Calculated properties

At the DFT-r2SCAN level, PuRu$_2$ [Fd$\bar{3}$m] shows a mean atomic volume of 17.8 Å³ per atom. As measured, PuRu2 (Fd-3m) has a volume of 17.38 Å³/atom (diffraction).

At the DFT-HSE06 level, Sr$_3$Bi$_2$S$_5$F$_2$ [Imm2] shows a mean atomic volume of 23.9 Å³ per atom.

At the rev-vdW-DF2 level, BaIn2O4 [R-3m] shows a mean atomic volume of 17.4 Å³ per atom. In the lab, BaIn2O4 (P21/c) shows a volume of 14.68 Å³/atom (diffraction).

At the PET-OMat-S (machine-learned potential) level, MnAu$_5$ [Amm2] shows a mean atomic volume of 17.5 Å³ per atom.

At the DFT-r2SCAN level, InAlPAs [P3m1] (-1.5% uniaxial strain along [1-100]) shows a mean atomic volume of 24.1 Å³ per atom.

According to DFT-r2SCAN, Ni$_3$Pt [Cmcm] has a mean atomic volume of 12.0 Å³ per atom.

According to DFT-PBEsol, hexagonal La2O3 [P-3m1] (+0.8% biaxial strain in the (10-10) plane) has a mean atomic volume of 16.1 Å³ per atom. Experimentally, unstrained La2O3 (Ia-3) has a volume of 18.62 Å³/atom (diffraction).

At the r²SCAN-L level, CsRbSn$_2$O$_3$ [R$\bar{3}$m] (at 3 GPa) shows a mean atomic volume of 22.7 Å³ per atom.